First-principles data

P6_3/mmc neodymium(0001)/Fm-3m titanium nitride (100) interface
functional: r2SCAN+rVV10
work of separation: 2.00 J/m^2
closest atomic contact across the interface: 2.47 angstrom
ΔΦ (film relative to the substrate): 0.59 eV

C22H18CuEr2N2O18 (P-1)
functional: r2SCAN+rVV10
remark: 4f levels left out
area-normalized exfoliation energy: 18.1 meV/Å^2
layer exfoliation energy (ΔE_exf): 25 meV per atom
ionisation energy I of the free-standing layer: 5.48 eV
electron affinity E_EA of the free-standing monolayer: 3.50 eV

MgPt5As (P4/mmm)
functional: DFT (r2SCAN)
plasma frequency along the a axis: 4.4 eV
ħω_p,c: 4.3 eV

BaAu2SnS4 (I222), point defect Cl_S, 1-in-16 replacement
functional: DD-r2SCANH
remark: doubtful
theoretical widest DOS gap near the Fermi level E_F: 1.382 eV

MgCoF6 (P-31c)
functional: r2SCAN+U
elastic tensor component C11: 85.4 GPa
elastic tensor component C12: 21.7 GPa
elastic tensor component C13: 31.8 GPa
elastic tensor component C33: 128 GPa
elastic tensor component C44: 50.5 GPa
elastic tensor component C15: -8.8 GPa

a-Si3N4/gallium antimonide heterojunction
functional: dielectric-dependent PBE0
remark: a learned potential made the glass; this method failed its lab check
theoretical insulator band gap: 4.655 eV

Fe(AsF3)2(AsF6)2 (P2_1/c)
functional: r2SCAN+U+rVV10
average Bader volume per Fe atom: 9.4 Å³
average Bader volume per As atom: 11.2 Å³
average Bader volume per F atom: 14.4 Å³

Co2Al5 (P63/mmc), Ni substituting for Co (6-fold site), 1 in 8
functional: DFT-PBEsol
substitution energy: 0.03 eV

B2 nickel monoaluminide (Pm-3m)
functional: DFT (r2SCAN)
rigidity modulus: 85 GPa
Young's modulus E: 220 GPa
observed: shear modulus = 70 GPa (single crystal, aggregate average of measured single-crystal constants), Young's modulus = 206 GPa (B2)

Zr6IrPd (I4/mmm)
functional: DFT (r2SCAN)
PDOS(E_F) of zirconium 4d orbitals per eV per atom of Zr: 0.86
PDOS(E_F) of iridium 5d orbitals per eV per atom of Ir: 0.45
PDOS(E_F) of palladium 4d orbitals per eV per atom of Pd: 0.28

Tl2CaSiO4 (C222_1)
functional: r2SCAN+rVV10
mean atomic volume: 17.6 A^3/atom

P6/mmm yttrium disilicide (10-11)/Pm-3m Sr3SnO(100) interface
functional: r2SCAN+rVV10
work of separation: 1.34 J/m^2
closest atomic contact across the interface: 3.05 angstrom
ΔΦ (film relative to the substrate): 1.16 eV